Computed values

With DFT (r2SCAN), we obtain for La3IrIn (P21/m) an energy above hull of 24 meV/atom, a cohesive energy of 4.92 eV/atom, a states at Fermi level of 0.81 per eV per atom, an unenhanced Sommerfeld coefficient of 9.50 mJ/(mol K²), a density of 7.69 g/cm³ and a formation energy with spin-orbit coupling of -0.645 eV/atom.
With DFT (r2SCAN), we obtain for MgIrPdAl (F-43m) an energy above hull of 87 meV/atom, a cohesive energy of 4.92 eV/atom, a states at Fermi level of 0.33 per eV per atom, an unenhanced Sommerfeld coefficient of 3.12 mJ/(mol K²), a density of 10.18 g/cm³ and a formation energy with spin-orbit coupling of -0.773 eV/atom.
Calculations on Mg4Ag15Ga (P4/mmm) with DFT (r2SCAN) yield an energy above hull of 10 meV/atom, a cohesive energy of 2.73 eV/atom, a states at Fermi level of 0.29 per eV per atom, an unenhanced Sommerfeld coefficient of 13.4 mJ/(mol K²) and a density of 8.54 g/cm³.
With DFT (r2SCAN), we obtain for ScHfRu2 (#123) an energy above hull of 0.0 meV/atom, a cohesive energy of 6.51 eV/atom, a states at Fermi level of 0.40 per eV per atom, an unenhanced Sommerfeld coefficient of 3.76 mJ/(mol K²), a density of 10.7 g/cm³ and a formation energy with spin-orbit coupling of -0.763 eV/atom.
Calculations on Ag2MnGaS4 (I-4) with DFT (r2SCAN) yield an energy above hull of 41 meV/atom, a cohesive energy of 3.54 eV/atom, a states at Fermi level of 0.43 per eV per atom, an unenhanced Sommerfeld coefficient of 8.16 mJ/(mol K²) and a density of 4.50 g/cm³.
With DFT (r2SCAN), we obtain for Pd2AgAu8 (C2/m) an energy above hull of 4 meV/atom, a cohesive energy of 3.58 eV/atom, a states at Fermi level of 0.29 per eV per atom, an unenhanced Sommerfeld coefficient of 7.6 mJ/(mol K²), a density of 16.86 g/cm³ and a formation energy with spin-orbit coupling of -0.085 eV/atom.
Calculations on PdPtB (Pmn21) with DFT (r2SCAN) yield an energy above hull of 9 meV/atom, a cohesive energy of 5.63 eV/atom, a states at Fermi level of 0.22 per eV per atom, an unenhanced Sommerfeld coefficient of 1.56 mJ/(mol K²), a density of 13.35 g/cm³ and a formation energy with spin-orbit coupling of -0.283 eV/atom.
With DFT (r2SCAN), we obtain for Mg2PtSn2 (#12) an energy above hull of 80 meV/atom, a cohesive energy of 3.56 eV/atom, a states at Fermi level of 0.34 per eV per atom, an unenhanced Sommerfeld coefficient of 4.05 mJ/(mol K²), a density of 7.26 g/cm³ and a formation energy with spin-orbit coupling of -0.426 eV/atom.
Calculations on NbMoTe4 (#12) with r2SCAN+rVV10 yield an energy above hull of 96 meV/atom, a cohesive energy of 4.13 eV/atom, a states at Fermi level of 0.40 per eV per atom, an unenhanced Sommerfeld coefficient of 5.64 mJ/(mol K²), a density of 7.17 g/cm³ and a formation energy with spin-orbit coupling of -0.325 eV/atom.
Calculations on NaSn2Sb2 (R-3m) with r2SCAN+rVV10 yield an energy above hull of 6 meV/atom, a cohesive energy of 2.93 eV/atom, a states at Fermi level of 0.45 per eV per atom, an unenhanced Sommerfeld coefficient of 5.35 mJ/(mol K²), a density of 5.54 g/cm³ and a formation energy with spin-orbit coupling of -0.201 eV/atom.
In the lab, PdSe (P42/m) shows a density of 7.8 g/cm³. With DFT (r2SCAN), we obtain for PdSe (#160) an energy above hull of 60 meV/atom, a cohesive energy of 3.64 eV/atom, a states at Fermi level of 0.43 per eV per atom, an unenhanced Sommerfeld coefficient of 2.04 mJ/(mol K²) and a density of 8.01 g/cm³.
With DFT (r2SCAN), we obtain for SrRhCu2Ga4 (#166) an energy above hull of 83 meV/atom, a cohesive energy of 3.68 eV/atom, a states at Fermi level of 0.32 per eV per atom, an unenhanced Sommerfeld coefficient of 5.92 mJ/(mol K²) and a density of 6.97 g/cm³.
Calculations on RhPd2Pt6 (#12) with DFT (r2SCAN) yield an energy above hull of 51 meV/atom, a cohesive energy of 5.29 eV/atom, a states at Fermi level of 1.17 per eV per atom, an unenhanced Sommerfeld coefficient of 24.84 mJ/(mol K²), a density of 18.02 g/cm³ and a formation energy with spin-orbit coupling of 0.017 eV/atom.
Calculations on Rh2Ir7Pt (P-1) with DFT (r2SCAN) yield an energy above hull of 29 meV/atom, a cohesive energy of 6.64 eV/atom, a states at Fermi level of 1.03 per eV per atom, an unenhanced Sommerfeld coefficient of 24.3 mJ/(mol K²), a density of 20.42 g/cm³ and a formation energy with spin-orbit coupling of 0.000 eV/atom.
When Ta5Ga3 (I4/mcm) is measured, the formation enthalpy is -226.4 kJ/mol (powder, direct synthesis calorimetry at 1373 K). Calculations on Ta5Ga3 (#140) with DFT (r2SCAN) yield an energy above hull of 14 meV/atom, a cohesive energy of 6.37 eV/atom, a states at Fermi level of 0.54 per eV per atom, an unenhanced Sommerfeld coefficient of 10.24 mJ/(mol K²), a density of 13.94 g/cm³ and a formation energy with spin-orbit coupling of -0.338 eV/atom.
Calculations on Co2NiPd (#129) with DFT (r2SCAN) yield an energy above hull of 64 meV/atom, a cohesive energy of 4.51 eV/atom, a states at Fermi level of 0.77 per eV per atom, an unenhanced Sommerfeld coefficient of 7.28 mJ/(mol K²) and a density of 9.91 g/cm³.